First-principles data

Crystal; Space group; System; Functional; Remark; Result; measured
Ti2Rh2SbAs; Pm; Ge substitutional on As, lattice site 1a (0.25 0 0.24), growth environment most favourable for its incorporation; r2SCAN with HSE06 band edges; -; formation energy with Fermi level in mid gap -0.24 eV; -
CoCuAl2; Pmc21; -; r2SCAN+rVV10; -; volume 12 Å³ per atom; -
intermetallic MgTiNi2; P4/mmm; -; r2SCAN; -; "colour CIELAB (L*) 73; colour CIELAB (a*) -1; colour CIELAB (b*) -2; colour CIELAB (C*) 2"; -
NiGeO3; R-3; (10-14)-oriented surface, top layer O, then 2 O, from the bulk band edges; HSE06; -; surface ionization energy 8.4 eV; -
Ba2Ni(OH)6; P21/c; -; r2SCAN+U; -; formation energy -1.7 eV per atom; -
Li2B2S5; Cmcm; -; r2SCAN; -; r2SCAN gap without the coupling 2.78 eV; -
Au3P11 (gold phosphide); Cm; temperature: 300 K; r2SCAN; -; "lattice thermal conductivity within one 100 nm grain (a) 1.2 W/(m K); lattice thermal conductivity within one 100 nm grain (b) 0.46 W/(m K); lattice thermal conductivity within one 100 nm grain (c) 0.55 W/(m K)"; -
ordered InAs0.25Sb0.75; Fmm2; -; r2SCAN; -; volume 33 Å³ per atom; -
Ba2Y(CO3)2F3; Pbcn; -; r2SCAN; -; r2SCAN gap without the coupling 6.08 eV; -
C6H16Cl6HfN2S2; P21/c; -; r2SCAN+rVV10; -; volume 13 Å³ per atom; volume 14.17 Å³/atom (295 K, diffraction)
C; Fd-3m; P on C's site; HSE06; -; "net spin moment (charge +1) 0 μB; net spin moment (charge 0) 1 μB"; -
AgZnPS4; I-4; temperature: 600 K; r2SCAN; -; "cubic forces at classical thermal displacements percent of harmonic 26; four phonon percent of heat carrying phonons scattering 34; tunnelling percent of conductivity 19"; -
Sc6YInO12 (scandium yttrium indium oxide); R-3; -; HSE06; -; volume 12 Å³ per atom; -
intermetallic ScNi2Cd; Fm-3m; -; revTPSS; -; formation energy -0.3 eV per atom; -
InAl3N3P; Amm2; -; r2SCAN; without LO-TO splitting; highest zone-center phonon 572 cm⁻¹; -
RbPbSbCl6; P312; neutral O interstitial, vs. pure elements, 27 atoms/cell; r2SCAN; -; formation energy 0.4 eV; -